{"formula": "Sr3Rh2Sn7", "sg": "Cmmm", "xc": "r²SCAN", "spectral width of the indefinite-permittivity range [eV]": 0.00, "mean imaginary dielectric constant ε₂ due to interband transitions at wavelengths of 800 to 2500 nm": 37}
{"formula": "C6H8Cl2N2Pd", "sg": "P2/c", "xc": "HSE06", "calculated energy gap [eV]": 3.00}
{"formula": "H3GaNF3", "sg": "Aem2", "xc": "PBEsol", "calculated lowest direct band-gap energy E_dir [eV]": 5.537}
{"formula": "amorphous As0.5Te0.3Ge0.2", "xc": "r2SCAN+rVV10", "remark": "a learned potential made the glass", "specific mass [g/cc]": 5.18}
{"formula": "SrPt2Si2", "sg": "P4/nmm", "xc": "r²SCAN", "Fermi-level density of states [per eV per atom]": 0.41}
{"formula": "Sc20Si12C", "sg": "P2/m", "xc": "r²SCAN", "number of electrons per f.u. not assigned to any atom": 0.47}
{"formula": "Ge4TeSe3", "sg": "Pm-3m", "xc": "r2SCAN+rVV10", "remark": "doubtful: the cell and its end members may not have kept one structure", "E_mix (ref. GeTe and GeSe, both Fm-3m) [meV per atom]": 27.75}
{"formula": "RbGdP2Se6", "sg": "P21", "xc": "r2SCAN+rVV10", "magnetic moment on the gadolinium atom [μ_B]": 7.02}
{"formula": "GeSiO4", "sg": "I41md", "case": "+2% uniaxial strain along [110], other dimensions held", "xc": "r²SCAN", "total energy per atom referenced to zero strain [meV per atom]": 3.844, "axial stress under uniaxial loading (tensile positive) [GPa]": 7.071}
{"formula": "KFeUS3", "sg": "Cmcm", "xc": "r²SCAN", "incompressibility [GPa]": 31}
{"formula": "Cu3TaNbO8", "sg": "P1", "xc": "r2SCAN shifted to the HSE06 gap", "photon energy at which the direct absorption coefficient reaches 1 μm⁻¹ [eV]": 3.48, "calculated optical absorption onset relative to Eg [eV]": 0.18, "photon energy at which the direct absorption coefficient reaches 10 μm⁻¹ [eV]": 3.80, "direct-transition absorption coefficient α(589 nm) [per μm]": 0.00, "ideal solar cell efficiency η (thickness L = 0.5 μm, direct absorption) [%]": 1.4}
{"formula": "Li2TlAlSe4", "sg": "I-4", "xc": "HSE06", "calculated direct gap Eg^dir [eV]": 2.44, "calculated Eg^SOC [eV]": 2.30, "calculated spin-orbit-corrected direct band-gap energy [eV]": 2.30}
{"formula": "RhZn2In", "sg": "I-4m2", "xc": "vdW-DF2", "heat of formation [eV per atom]": -0.12}
{"formula": "(210) ordered AgInTe0.5Se1.5 surface", "sg": "C2", "xc": "r2SCAN+rVV10", "E_surf [J/m²]": 0.47}
{"formula": "Ag2HfAs2O6", "sg": "C2/m", "xc": "HSE06", "calculated energy gap [eV]": 3.04}
{"formula": "Sc2Fe3Ga4", "sg": "Fmmm", "xc": "r²SCAN", "heat of formation [eV per atom]": -0.37}
{"formula": "Y6Ga2S", "sg": "P21/c", "xc": "r²SCAN", "elastic tensor component C44 [GPa]": 47.6, "elastic tensor component C55 [GPa]": 32.8, "elastic tensor component C66 [GPa]": 40.3, "elastic tensor component C15 [GPa]": -0.2, "elastic tensor component C25 [GPa]": -3.5, "elastic tensor component C35 [GPa]": 6.9}
{"formula": "MgZr2Ru5Si2", "sg": "P4/mbm", "xc": "r²SCAN", "interband ε2 at 0.5 eV": 62, "interband ε2 at 0.75 eV": 24, "interband ε2 at 1 eV": 19, "interband ε2 at 1.25 eV": 16, "interband ε2 at 1.5 eV": 22, "interband ε2 at 2 eV": 22}
{"formula": "LaZnSi", "sg": "Pmmm", "xc": "r²SCAN", "real part of the dielectric constant at a wavelength of 633 nm": 5.3, "optical dielectric constant (imaginary part, 633 nm)": 15}
{"formula": "BaSnF6", "sg": "R-3", "xc": "r2SCAN shifted to the HSE06 gap", "photon energy at which the direct absorption coefficient reaches 1 μm⁻¹ [eV]": 7.97, "calculated optical absorption onset relative to Eg [eV]": 0.12, "photon energy at which the direct absorption coefficient reaches 10 μm⁻¹ [eV]": 8.50, "direct-transition absorption coefficient α(589 nm) [per μm]": 0.00, "ideal solar cell efficiency η (thickness L = 0.5 μm, direct absorption) [%]": 0.0}
{"formula": "K3ThF8", "sg": "Pm-3m", "xc": "r²SCAN", "NN Th–F separation [Å]": 2.33, "NN K–F separation [Å]": 2.70}
{"formula": "Rb2TiF6", "sg": "P63mc", "xc": "r²SCAN", "elastic tensor component C11 [GPa]": 42.6, "elastic tensor component C12 [GPa]": 17.2, "elastic tensor component C13 [GPa]": 16.8, "elastic tensor component C33 [GPa]": 36.0, "elastic tensor component C44 [GPa]": 12.1}
{"formula": "MgSe", "sg": "R3m", "measured": "MgSe (Fm-3m): bulk modulus = 62.8 GPa (powder, energy-dispersive X-ray diffraction under pressure); MgSe (cubic): density = 4.2 g/cm³", "xc": "r2SCAN+rVV10", "shear modulus of elasticity [GPa]": 16.9, "Young's modulus (Y) [GPa]": 45.8, "Poisson's ratio": 0.35, "volumetric mass density [g/cc]": 3.29, "bulk modulus of elasticity [GPa]": 50.8, "elastic anisotropy (universal index)": 0.25}
{"formula": "Zr2NiPdCu2Al2", "sg": "P-4m2", "xc": "r²SCAN", "ρλ figure of merit along the worst transport axis [×10⁻¹⁶ Ω m²]": 19.1}
{"formula": "Ti2S", "sg": "Pnnm", "xc": "r²SCAN", "average vibrational frequency of the titanium atoms [cm^-1]": 240, "average vibrational frequency of the sulfur atoms [cm^-1]": 311}
{"formula": "BaNiGa2", "sg": "Cmcm", "xc": "HSE06", "calculated energy gap [eV]": 0.00}
{"formula": "LiMgMoF6", "sg": "P-31c", "xc": "r2SCAN+U", "total magnetic moment per atom [Bohr magnetons per atom]": 0.00}
{"formula": "Lu2MgTaO5N", "sg": "P21", "xc": "r²SCAN", "r2SCAN-calculated ε_inf": 4.60}
{"formula": "Sr2ZnSbO6", "sg": "I4/m", "xc": "r²SCAN", "slope of ln(magnetic moment) vs. ln(volume)": 0.20, "bulk modulus of elasticity [GPa]": 124}
{"formula": "KLiNpBr6", "sg": "P-31c", "xc": "r2SCAN+U", "bromine electric field gradient (EFG) asymmetry parameter": 0.62, "magnitude of the Br quadrupole coupling constant [MHz]": 80.8, "highest Br NQR frequency [MHz]": 42.9}
{"formula": "C24H24N10O2Pd", "sg": "P-1", "xc": "r2SCAN+rVV10", "electric field gradient Vzz at O [×10²¹ V/m²]": -12.8, "oxygen electric field gradient (EFG) asymmetry parameter": 0.83, "magnitude of the O quadrupole coupling constant [MHz]": 7.90, "highest O NQR frequency [MHz]": 2.15}
{"formula": "LaAlSe2", "sg": "Cm", "case": "at 1.5 GPa", "xc": "MS2", "remark": "doubtful", "calculated energy gap [eV]": 0.54}